Calculated properties

DD-RSH-CAM run on triclinic C6H16Cu2N2O12 [P-1] finished: calculated direct gap Eg,dir = 1.514 eV
OFR2 run on tetragonal ordered PbSe0.5S0.5 [P4/mmm] finished: calculated direct gap Eg,dir = 0.309 eV; vs lab value: PbSe0.5S0.5 (alloy, Fm-3m): band gap = 0.33 eV (300 K)
DFT (LDA) run on trigonal AlTe [P-3m1] finished: calculated direct gap Eg,dir = 1.257 eV
DD-r2SCANH run on trigonal MgCd3Zn2Se6 [P3m1], (11-20)-plane biaxial strain: +2.4%, cell clamped out of plane finished: calculated direct gap Eg,dir = 2.070 eV
rVV10 run on triclinic C10H12O8 [P-1], 6 GPa finished: calculated direct gap Eg,dir = 2.783 eV
HSE06+D3 run on C20H16 [P-1], at 1.5 GPa finished: calculated direct gap Eg,dir = 3.716 eV, harmonic average of the effective mass of holes over crystal directions = 2.547 mₑ
BLYP run on cubic KTaO3 [Pm-3m] finished: calculated direct gap Eg,dir = 2.687 eV; vs lab value: smallest direct gap = 4.35 eV (single crystal, spectroscopic ellipsometry)
HISS+SOC run on orthorhombic CdTe(010) slab [Pbca], 13.8 Å thick layer finished: calculated direct gap Eg,dir = 2.194 eV; vs lab value: bulk CdTe (F-43m): band gap = 1.45 eV (298 K)
PBEsol0 run on monoclinic Tl3TeBr [C2/m] finished: calculated direct gap Eg,dir = 1.735 eV
rMGGAC run on AgAlO2 [P63/mmc] finished: calculated direct gap Eg,dir = 3.219 eV
HSE06+D3 run on BSF [P21/m] finished: calculated direct gap Eg,dir = 4.193 eV
r2SCAN+D3(BJ) run on trigonal ZrSnS2Se2 [P3m1], ε_biax = -1.2% in the (0001) plane finished: calculated direct gap Eg,dir = 1.501 eV